First-principles data

compound & symmetry & case & experimental value & method & result \\
\hline
Gd₂Ir₅Be₂Sn & No. 127 & - & - & PBEsol, quasi-harmonic to first order & average linear thermal expansion coefficient at 300 K (PBEsol) 9.1 10⁻⁶/K; average linear thermal expansion coefficient from 300 to 1000 K calculated with PBEsol 9.8 10⁻⁶/K; thermodynamic Gruneisen parameter γ_th from PBEsol at T = 300 K 2.06 \\
PbMgGe₂O₆ & No. 12 & - & - & r2SCAN+rVV10 & calculated density 6.03 g/cc; energy above the lowest-energy combination of other phases 77 meV/atom; cohesive energy 4.98 eV per atom \\
caesium hydrogen sulfate (CsHSO₄) & No. 1 & - & CsHSO4 (P21/c): density 3.352 g/cm³ (289 K) & DFT-r2SCAN & calculated density 3.34 g/cc \\
BPS₃ & No. 19 & start: r²SCAN & - & G0W0@r2SCAN & minimum direct band gap E_g (G0W0 on r2SCAN) 4.11 eV; difference between the direct and fundamental band gaps (G0W0 from r2SCAN) 0.08 eV \\
Ca₂Ir₃Pt₆B₅ & No. 156 & - & - & DFT-r2SCAN & calculated density 13.22 g/cc; cohesive energy 6.25 eV per atom; DOS at E_F 0.20 per eV per atom \\
LiRhSeS & No. 164 & - & - & r2SCANh & theoretical E_gap 1.51 eV \\
Si, doped with 10^20.4 cm⁻³ Ga and 10^20 cm⁻³ Sn, grown at 1200 °C with 10^−3 bar of hydrogen & - & - & - & HSE (25% exact exchange in Si, 33% in Ge) defect energies with mass action & base-10 logarithm of the hole concentration per cm³ 20.40 \\
NbMoS4 & Cm & - & - & optB88-vdW & density of states N(E) averaged over approximately E_F ± 0.4 eV 0.531 states/eV per atom \\
Sr₂NiSbO₆ & No. 87 & double counting: following, kelvin: 600 & - & PBEsol+DMFT at 600 K, paramagnetic & PM-phase electronic gap within DMFT 0.0 eV; largest PM-state long-lived site magnetic moment along one axis calculated with DMFT 1.0 μ_B; largest instantaneous local magnetic moment along one axis from DMFT 1.37 μ_B \\
hexagonal tantalum diboride & - & -2.4% uniaxial strain along [11-20] & - & DFT-r2SCAN & density of states N(E) averaged over approximately E_F ± 0.2 eV 0.324 states/eV per atom; average v_F 8.999 10⁵ m/s; unscreened plasma energy averaged over polarisation directions 9.420 eV; ⟨ρλ⟩ (orientational average) 5.714 10⁻¹⁶ Ω m²; strain-induced change in total energy 8.978 meV/atom; axial stress under uniaxial loading (tensile positive) -13.40 GPa \\
Zn₂(TeO₃)Cl₂ & No. 56 & - & volume 19.34 Å³/atom (123 K, diffraction) & r2SCAN+rVV10 & cell volume per atom 18.9 A^3/atom \\
CsBr₂F & No. 123 & - & - & optB86b-vdW & formation energy per atom -1.44 eV per atom \\
TbB₂H₂ & No. 164 & - & - & DFT-PBE & cell volume per atom 8.3 A^3/atom \\
VCrBeB₂ & No. 136 & no spin & - & DFT-r2SCAN & theoretical E_gap 0.00 eV \\
K2WO4 & Fd-3m & - & K2WO4 (monoclinic, C2/m): density 4.208 g/cm³ & DFT-r2SCAN & calculated density 4.41 g/cc; energy above the lowest-energy combination of other phases 30 meV/atom; cohesive energy 5.33 eV per atom \\
NiScO₃ & No. 146 & - & - & r2SCAN+U+rVV10 & maximum local magnetic moment 1.56 μ_B; magnetisation μ_0M 0.23 T; energy of the lowest non-ferromagnetic order relative to the ferromagnetic state 12.5 meV per magnetic atom \\